Calculated properties

Compound & Space group & Case & Method & Remark & Electron effective mass [m₀] & measured \\
\hline
Rb2ThI4Br2 & C2/m & - & r²SCAN+rVV10 & - & 4.40 & - \\
C16H8Br2F4N2 & P-1 & - & r²SCAN+rVV10 & - & 9.40 & - \\
Ga3BP4 & R3m & - & HSE06 & - & 0.25 & - \\
MoSe2 & P-6m2 & at 2 GPa & rev-vdW-DF2 & - & 0.54 & MoSe2 (1H monolayer, P63/mmc): electron mass = 0.8 m_e (monolayer, temperature dependence of Shubnikov-de Haas oscillation amplitude) \\
trigonal AcScTeO6 & P312, No. 149 & - & r2SCAN & - & 0.57 & - \\
monoclinic BaPd2F8 & C2/m, No. 12 & - & r2SCAN & - & 3.00 & - \\
tetragonal NH4OCN & P4/nmm, No. 129 & - & r²SCAN+rVV10 & - & 0.60 & - \\
monoclinic K3NaPa2Se6 & C2/m, No. 12 & - & r²SCAN+rVV10 & - & 17.00 & - \\
monoclinic MnAl2I6Br2 & C2/m, No. 12 & - & r²SCAN+U+rVV10 & - & 3.30 & - \\
rhombohedral Mg2CdZnO4 & R3m, No. 160 & - & r²SCAN-L & - & 0.29 & - \\
monoclinic Pb3CdS4 & C2/m, No. 12 & - & r2SCAN & doubtful & 0.26 & - \\
monoclinic HoCrO4F & C2/m, No. 12 & - & r2SCAN & - & 2.20 & - \\